First-principles data

Compound  Symmetry  System  measured  Functional  Result
CoFeW4B4  P4/mnc  -  -  r2SCAN  density 14.30 g/cc; energy above the lowest-energy combination of other phases 46 meV atom⁻¹; cohesive energy per atom 6.96 eV atom⁻¹; density of states at the Fermi level 0.33 per eV per atom
RuNaAs  P4/nmm  -  -  phonons alone in PBEsol, at 300 K  electron mean free path λ (300 K) 13.2 nm
MoLi3F6  P21/c  -  -  r2SCAN+U  density 3.66 g/cc; energy above the lowest-energy combination of other phases 19 meV atom⁻¹
ZrAg2Zn  Fm-3m  -  -  PET-OMAD-S (machine-learned potential)  lowest optical-branch frequency at the BZ center (negative for an imaginary mode) 112.1 1/cm
delafossite AlCuO2  R-3m  at 8 GPa  AlCuO2 (R-3m) at ambient pressure: volume = 10.04 Å³/atom (diffraction)  vdW-DF  volume 10.1 Å³/atom
TiCrF5  C2/c  -  -  r2SCAN+U  density 3.34 g/cc; energy above the lowest-energy combination of other phases 15 meV atom⁻¹
wurtzite ZnS  P63mc  -  a = 3.823, c = 6.256 Å (wurtzite), density = 4.09 g/cm³ (wurtzite 2H, X-ray density)  PBEsol  unit-cell parameter a 3.779 Å; unit-cell parameter c 6.202 Å; density 4.220 g/cc; mean nearest-neighbor separation 2.317 Å
NaIO3·H2O  P1  -  -  HSE06  theoretical E_g 4.65 eV
3R-MoSe2  -  -  -  r2SCAN+rVV10  net spin moment 0.00 Bohr magnetons per atom
c-Zr3N4  -  compare: structure  band gap = 1.6 eV (cubic (c-Zr3N4))  RPBE  GGA-RPBE energy gap 0.72 eV
HfMgBi2O6  R3  -  -  r2SCAN  density 8.82 g/cc; energy above the lowest-energy combination of other phases 39 meV atom⁻¹; cohesive energy per atom 5.30 eV atom⁻¹
Tl2CdSnTe4  I-42m  -  -  HSE06  theoretical E_g 1.05 eV
HfTiIr2Sn2  P-6  -  -  r2SCAN  heat of formation -0.69 eV atom⁻¹
ordered SbSBr0.5Cl0.5  Pmc21  -  -  HSE06+D3  volume 24.6 Å³/atom
rock-salt ScS  Fm-3m  +1% biaxial strain in the (111) plane  unstrained ScS (Fm-3m): resistivity = 20 μΩ cm (300 K)  PBEsol  ρ(300 K) 30.4 μΩ cm
C: diamond with 1 S, 2 Si and 1 H added, and 3 C removed, in charge state −1, structure ba7e73  -  -  -  r2SCAN  energy change from the start -7.61 eV
RhMn3  Cmcm  -  -  r2SCAN  density 7.85 g/cc; energy above the lowest-energy combination of other phases 20 meV atom⁻¹; cohesive energy per atom 4.09 eV atom⁻¹; density of states at the Fermi level 0.41 per eV per atom
LiBO2  P21/c  -  optical gap = 7.56 eV (vacuum-UV transmission cutoff)  r2SCAN  theoretical direct gap E_g^dir 6.25 eV
Ta2MgPbO6  R3  wavelength: 633, thickness: 200  -  PBEsol  minimum plasma frequency over polarization directions 1.43 eV; intermediate-to-maximum principal plasma frequency ratio 0.64; width of the transparency window above the lowest plasmon 0.00 eV; reflectivity at 633 nm 42 %; negative of the ratio of the real to the imaginary part of the permittivity at 633 nm 0.36; lightness L* 60
SnHgTl2S4  I-42m  -  -  r2SCAN+rVV10, averaged at 300 K  avg. m_h* 0.63 m_0
ScNi2SbO6  R3  -  -  r2SCAN+U  volume 10.9 Å³/atom
NbO2(100) surface  C2/m  12.2 Å thick  -  MACE-MPA-0 (machine-learned potential)  γ_surf 1.03 J m⁻²
Co5Se6  R-3  double counting: fixed, kelvin: 600  -  PBEsol+DMFT at 600 K with a fixed double counting, paramagnetic  DMFT spectral gap in the paramagnetic state 0.0 eV; effective mass enhancement from dynamical mean-field theory 2.0; electronic specific heat coefficient γ per formula unit from dynamical mean-field theory 53.8 mJ/(mol K²); DMFT long-time local moment along one axis in the paramagnetic state, maximum over sites 0.8 μ_B; max. local √⟨m_z²⟩ (DMFT) 1.60 μ_B
EuSO4  R3m  -  -  r2SCAN+rVV10  volume 13.2 Å³/atom
tetragonal MoMgSr2O6  -  -  -  r2SCAN+rVV10  density 5.34 g/cc; energy above the lowest-energy combination of other phases -47 meV atom⁻¹; cohesive energy per atom 5.84 eV atom⁻¹
IrPS  P213  -  IrPS (pyrite type): density = 9.4 g/cm³ (298 K, X-ray density)  r2SCAN+rVV10  density 9.38 g/cc; energy above the lowest-energy combination of other phases 13 meV atom⁻¹; cohesive energy per atom 5.62 eV atom⁻¹
V2CrB6  P6/mmm  -  -  r2SCAN  volume 7.8 Å³/atom
GaCuRuCa  R3m  -  -  r2SCAN  volume 19.6 Å³/atom
AcOCl  R-3m  -  -  r2SCAN+rVV10  net spin moment 0.00 Bohr magnetons per atom
BiSnMn2Ba  P4/nmm  -  -  r2SCAN  maximum on-site magnetic moment 4.26 μ_B; magnetization 0.00 T; abs(P(E_F)) 0.0 %; energetic preference for ferromagnetism over the lowest-lying alternative ordering -107.2 meV per magnetic atom
TcTa2B2  P4/mbm  -  -  r2SCAN  compression modulus 307 GPa
Al2TlAsO6  P-3  -  -  r2SCAN+rVV10  net spin moment 0.00 Bohr magnetons per atom